La2Ni3Sn in P-6m2 was studied in r2SCAN+SOC, where its density of states within about 0.2 eV of the Fermi level equals 0.765 states/eV per atom. Within PBEsol+SOC, ScRhPdCd in F-43m (fixed ScRhNiCd cell) is found to have a density of states within about 0.2 eV of the Fermi level of 0.531 states/eV per atom. CsRb3K2As2 in P3m1 (+2% uniaxial strain along [0001], other dimensions held) was studied in PBEsol, where its density of states within about 0.2 eV of the Fermi level equals 0.549 states/eV per atom, its energy relative to the unstrained cell equals 1.149 meV/atom and its uniaxial stress, positive in tension equals 0.435 GPa. Within HLE17, Cu3Au-type MnPt3 (+0.8% equibiaxial strain in (110)) is found to have a density of states within about 0.2 eV of the Fermi level of 0.865 states/eV per atom, a mean Fermi velocity of 4.068 10⁵ m/s, a spin polarisation near the Fermi level of -12.19 % and a largest spin moment on one atom of 4.324 μB. When unstrained MnPt3 (Cu3Au type, Pm-3m) is measured, the ordered moment is 3.64 μB (for Mn, ordered state). Within PBEsol, HgPb3S3Se in Pmmm is found to have a density of states within about 0.2 eV of the Fermi level of 0.096 states/eV per atom, a shear modulus (Hill average) of 22.30 GPa, a Young's modulus (Hill average) of 59.60 GPa, a Poisson's ratio (Hill average) of 0.336, a longitudinal speed of sound in a polycrystal of 3.304 km/s and a transverse speed of sound in a polycrystal of 1.641 km/s. Ba2TcO4 in I4/mmm was studied in TM, where its density of states within about 0.2 eV of the Fermi level equals 0.384 states/eV per atom. Within PBEsol, the Au7Ag2In2 (110) surface in C2/m (d_slab = 6.2 Å) (remark: doubtful: the cells may differ in a second way, such as a distortion that only some of them made, so their differences needn't come from the stated change) is found to have a density of states within about 0.2 eV of the Fermi level of 0.352 states/eV per atom. Within LDA, 3R-tantalum(IV) selenide in R3m is found to have a density of states within about 0.2 eV of the Fermi level of 0.796 states/eV per atom and a mean Fermi velocity of 2.830 10⁵ m/s. Within r2SCAN-L, NbRu2 in P63/mmc (fixed MoRu2 cell) is found to have a density of states within about 0.2 eV of the Fermi level of 0.995 states/eV per atom. the CrCo2 (010) surface in Cmcm (d_slab = 12.8 Å) was studied in AM05, where its density of states within about 0.2 eV of the Fermi level equals 1.210 states/eV per atom, its spin polarisation near the Fermi level equals -5.93 % and its largest spin moment on one atom equals 0.949 μB. fcc Ir in Fm-3m was studied in vdW-DF-cx, where its density of states within about 0.2 eV of the Fermi level equals 0.920 states/eV per atom, its mean Fermi velocity equals 7.882 10⁵ m/s, its shear modulus (Hill average) equals 238.2 GPa, its Young's modulus (Hill average) equals 591.7 GPa, its elastic constant C11 equals 631.1 GPa and its elastic constant C12 equals 257.8 GPa. Experimentally, it has a shear modulus of 214 GPa, a Young's modulus of 520 GPa (291 K), a C11 of 580 GPa (single crystal, 300 K) and a C12 of 249 GPa (fcc). Within HSEsol, a slab cut parallel to the (110) plane of PtAuGa2 (~9 Å thick, indexed on the ordered crystal's axes, outermost Ga replaced by In) (remark: doubtful) is found to have a density of states within about 0.2 eV of the Fermi level of 0.410 states/eV per atom.